Q: What does DFT-PBEsol give for Al1 As2 In2 N1 (I-4m2, #119)?
A: The arithmetic mean of the Voigt and Reuss shear moduli is 33.99 GPa, the isotropic Young's modulus in the Voigt–Reuss–Hill (VRH) scheme is 89.18 GPa, the elastic tensor component C11 is 135.7 GPa, the elastic tensor component C12 is 41.46 GPa, the elastic tensor component C13 is 63.35 GPa and the elastic tensor component C33 is 104.5 GPa.

When SiO2 (P41212) is measured, the C33 is 42.4 GPa (single crystal, Brillouin scattering), the C44 is 67.2 GPa (Brillouin scattering), the Poisson's ratio is -0.16 (α-cristobalite, average over directions) and the Debye temperature is 475 K (cristobalite, low-temperature limit). When SiO2 (amorphous) is measured, the longitudinal speed of sound is 5.95 km/s (isotropic glass) and the transverse speed of sound is 3.764 km/s (293 K).
Q: What does DFT-PBEsol give for alpha-cristobalite SiO2 (P41212)?
A: The elastic tensor component C33 is 43.76 GPa, the elastic tensor component C44 is 70.58 GPa, the νH is -0.246, the longitudinal wave velocity of the polycrystalline aggregate is 5.420 km s⁻¹, the shear sound speed (polycrystalline) is 4.194 km s⁻¹ and the θD^el is 543.1 K.

Task: estimate the r²SCAN+D3(BJ) result for Cl2 H5 N1 (Imm2, #44).
Answer: cell volume per atom 14 A^3/atom

Task: estimate the r²SCAN + SOC result for electrons in Zn2GaAsO6 (C2/c).
Answer: maximum S²σ/τ at 300 K 2.1 ×10¹⁰ W/(m K² s), maximum S²σ/τ at 600 K 5.8 ×10¹⁰ W/(m K² s) and maximum S²σ/τ at 900 K 10 ×10¹⁰ W/(m K² s)

Task: estimate the r²SCAN+U+rVV10 result for Br1 I1 V1 (P21/m, #11).
Answer: theoretical Eg^dir 2.87 eV and bandgap calculated with spin–orbit coupling (SOC) 2.86 eV

Task: estimate the HSE06+D3 result for Al2 Be1 Cs1 Sb1 Te3 (C2221, #20).
Answer: theoretical bandgap energy 1.9 eV

Task: estimate the r²SCAN+U result for F2 O1 V1 (P1, #1).
Answer: valence-band hole effective mass at an angle of 10° to a 2.6 mₑ and hole mass 10° off the (010) normal 9.6 mₑ

Q: What does DFT-HSE06 give for defect stannite HgIn2Te4?
A: The E_f is -0.4 eV/atom.